Calculated properties

[r2SCAN+rVV10] C7H6N4O4 in P-1, No. 2: mean atomic volume = 9.4 Å3/atom [experimental value: volume = 10.30 Å³/atom (295 K, diffraction)]
[HSE06 hybrid DFT] cordierite (Al4Mg2Si5O18): computed electronic band gap = 6.72 eV
[HSE06 hybrid DFT] BeTl2GeTe4 in I-42m, No. 121: computed Eg (direct) = 0.79 eV, computed energy gap including spin-orbit interaction = 0.58 eV, computed minimum vertical band gap in the presence of SOC = 0.61 eV
[r2SCAN meta-GGA] Heusler InHfPd2: superconducting gap Δ = 0.51 meV, relative spread of SC gap values = 56 %, London length λL = 58 nm, coherence length = 110 nm, phonon-enhanced Sommerfeld coefficient = 9.6 mJ/(K² mol of formula units), spin-summed Fermi-level DOS = 0.55 per eV per atom
[GGA-PBEsol] ordered Al0.5In0.5P in Cm, No. 8: G_Hill = 37.24 GPa, VRH-averaged elastic modulus E = 96.06 GPa, maximum zone-centre vibrational frequency of the computational cell = 420.5 1/cm, energy relative to the composition-weighted average of InP and AlP in their P63mc forms = 15.09 meV atom⁻¹, Hill-averaged Poisson ratio = 0.290, Vickers hardness HV from an empirical formula = 5.623 GPa
[r2SCAN+rVV10] sulvanite-type Cu3VSe4 (100) on stannite Ag2ZnSnS4 (001): shortest distance across the interface = 2.30 Å
[r2SCAN meta-GGA] GdTl2NaF6 in I4/m, No. 87, 155Gd Mössbauer resonance: Gd Mössbauer isomer shift with respect to a source in SmPd3 = 0.53 mm/s, e²qQ for Gd = 0.14 mm/s, principal component of the electric field gradient at the gadolinium site = 0.32 ×10²¹ V/m², η of the EFG at Gd = 0.00
[r2SCAN meta-GGA] In4P3As in P3m1, (11-20) surface, 10.5 Å film: surface EA = 3.93 eV
[r2SCAN+rVV10] Pm-3n V3Sb(100) on Fm-3m HoS(100): interface separation energy = 1.91 J m-2, shortest distance across the interface = 2.35 Å, work function difference (film minus the substrate) = 1.13 eV
[r2SCAN meta-GGA] Sc3ZnAl3Ge2 in P-62m, (11-20) surface, ending in 2 Al over ZnGe2 and, on the other side, ending in Al over 2 Sc: average surface energy of the two slab faces = 1.28 J m-2, average isotropic surface stress (positive = tensile) = 1.1 N/m
[r2SCAN with HSE06 band edges] HgP2 in Pna21, No. 33, S replacing P, Wyck. 4a, frac. coords. 0.01 0.73 0.15, most defect-favoring growth limit: midgap formation energy = 0.71 eV
[HISS] NbSiC2(100) slab in Pmn21, No. 31, film 6.3 angstroms in thickness (remark: doubtful: it includes the strain energy of another functional's geometry): specific surface energy = 2.00 J m-2